Task: estimate the r2SCAN+rVV10 result for the Co2FeAl(111)/trigonal La2O3(0001) interface.
Answer: shortest distance across 1.85 Å and interface dipole 1.93 eV

Q: What does r2SCAN+rVV10 give for Ba2SiS4 in Ama2?
A: The elastic constant (C44) is 16.3 GPa, the elastic constant (C55) is 17.7 GPa and the elastic constant (C66) is 18.4 GPa.

Task: estimate the hybrid DFT (HSE06) result for Mg3Fe3(AsO4)4 in P21/c.
Answer: calculated band gap 2.81 eV

Q: What does DFT (r2SCAN) give for SmBi2O4Br in P4/mmm?
A: The rms displacement along one axis at 0 K (Sm) is 0.032 Å, the rms displacement along one axis at 0 K (Bi) is 0.030 Å, the rms displacement along one axis at 0 K (O) is 0.056 Å and the rms displacement along one axis at 0 K (Br) is 0.052 Å.

Q: What does PBEsol+DMFT at 600 K with a fixed double counting, paramagnetic give for Sc5Co8Sn3 in Pm-3m (double counting: fixed, bands: pbesol, kelvin: 600)?
A: The paramagnet's gap by DMFT is 0.0 eV, the mass enhancement by DMFT is 1.81, the electronic heat capacity coefficient γ by DMFT, per formula unit is 70.6 mJ/(mol K²), the paramagnet's largest lasting local moment along one axis by DMFT is 0.38 μB and the largest instantaneous local moment along one axis by DMFT is 1.43 μB.

Task: estimate the r2SCAN+U shifted to the HSE06 gap result for Ca2Fe2O5 in Ima2.
Answer: refractive index at 589 nm (along a) 2.13, refractive index at 589 nm (along b) 2.10 and refractive index at 589 nm (along c) 2.08

Q: What does hybrid DFT (HSE06) give for Mg4S2SeTe in I-42m?
A: The volume is 26.0 Å³ per atom.

Task: estimate the DFT (r2SCAN) result for Ce2VZnAs2O2 in P-4m2.
Answer: field gradient Vzz (V) 0.38 ×10²¹ V/m², field gradient's asymmetry (V) 0.00, quadrupole coupling size (V) 0.484 MHz, highest NQR line (V) 0.104 MHz, field gradient Vzz (Zn) 2.53 ×10²¹ V/m² and field gradient's asymmetry (Zn) 0.00

Task: estimate the r2SCAN+rVV10 result for AuCrSnTe5 in Cmmm.
Answer: magnetic moment 0.00 μB per atom

Task: estimate the r2SCAN+rVV10 result for C22H18Cl2N2Pd in P-1.
Answer: volume 10.6 Å³ per atom
As measured, it has a volume of 11.11 Å³/atom (200 K, diffraction).

Task: estimate the r2SCAN with HSE06 band edges result for interstitial H in monoclinic Cu2SiS3 in Cc (in the growth that favours it most).
Answer: formation energy with Fermi level at valence band top (charge +1) 0.92 eV and formation energy with Fermi level at valence band top (charge -1) 2.81 eV

Task: estimate the r2SCAN+rVV10 result for C24H32Br6N4Pb in P-1.
Answer: nearest neighbours (N–H) 1.03 Å, nearest neighbours (H–C) 1.08 Å, nearest neighbours (C–C) 1.37 Å, nearest neighbours (H–Br) 2.29 Å and nearest neighbours (Pb–Br) 3.00 Å

Task: estimate the DFT (r2SCAN) result for NaWO2(PO4) in P21/c.
Answer: electron mass (at 2° from a) 4.0 m_e, electron mass (along b) 13 m_e and electron mass (at 2° from the normal to the ab plane) 24 m_e

Q: What does DFT (r2SCAN) give for ScMgPtZn in F-43m?
A: The states at the Fermi level per eV per atom of its element (Sc 3d) is 0.95, the states at the Fermi level per eV per atom of its element (Pt 5d) is 0.19 and the states at the Fermi level per eV per atom of its element (Zn 3d) is 0.011.

Task: estimate the DFT (r2SCAN) result for Ca3Au4Al7 in C2/m.
Answer: interband ε2 (3 eV) 10 and interband ε2 (5 eV) 5.2

Q: What does DFT (r2SCAN) give for Au5Zn2 in Ibam?
A: The volume is 16.8 Å³ per atom.